Task: estimate the HSE result for NiAgLi$_{2}$Cl$_{6}$ in P1.
Answer: calculated band gap 1.31 eV

Q: What does r²SCAN give for TiPbGeO$_{5}$ in C2/c (under an applied pressure of 4 GPa)?
A: The calculated band gap is 2.17 eV.

In the lab, ZrS2 (P-3m1) shows a band gap of 1.68 eV (n-type).
Task: estimate the LDA result for 1T-ZrS2 in P-3m1.
Answer: calculated band gap 0.74 eV

Task: estimate the LDA result for Au3VSe4 in P-43m.
Answer: calculated band gap 0.36 eV

Task: estimate the HSE result for the (110) surface of CaNbRh2 in P4/mmm (8.9 Å film).
Answer: calculated band gap 0.00 eV

In experiments on Ga2O3 (C2/m), the band gap is 4.6 eV (beta, monoclinic, powder, 300 K, diffuse reflectance).
Task: estimate the evGW0 result for beta-Ga$_{2}$O$_{3}$.
Answer: calculated band gap 5.12 eV

Q: What does HSE give for RhCaP$_{2}$O$_{7}$ in Imma?
A: The calculated band gap is 0.00 eV.

Q: What does HSE give for Cu$_{3}$Ag$_{5}$HP$_{4}$O$_{16}$ in C2/c?
A: The calculated band gap is 2.99 eV.

In the lab, Al0.5In0.5N (alloy, wurtzite, P63mc) shows an optical gap of 2.56 eV (film, sputtered on sapphire, degenerate n-type 10^20-10^21 cm-3, Burstein-Moss shifted).
Q: What does HSE give for AlInN$_{2}$ in Pna2$_{1}$?
A: The calculated band gap is 2.82 eV.

Task: estimate the RS-DDH result for Hg$_{2}$MgSTe$_{2}$ in Cm (under an applied pressure of 2 GPa).
Answer: calculated band gap 0.88 eV

Task: estimate the HSE result for SnRb$_{2}$AsH in P2$_{1}$/m.
Answer: calculated band gap 1.09 eV

Q: What does r2SCAN+rVV10 give for Ce(HSeO3)(SeO3) in Pca21?
A: The calculated band gap is 0.95 eV.

Q: What does r²SCAN give for Be$_{3}$P$_{2}$O$_{8}$ in C2/c?
A: The calculated band gap is 7.39 eV.

Task: estimate the HSE result for NbCo$_{2}$Si$_{3}$ in P-4m2.
Answer: calculated band gap 0.00 eV

Q: What does HSE give for HfPu$_{3}$Tl$_{3}$S$_{8}$ in R-3m?
A: The calculated band gap is 2.05 eV.

Q: What does GGA-PBEsol give for PuIn3 in Pm-3m (remark: not the ground state)?
A: The calculated band gap is 0.00 eV.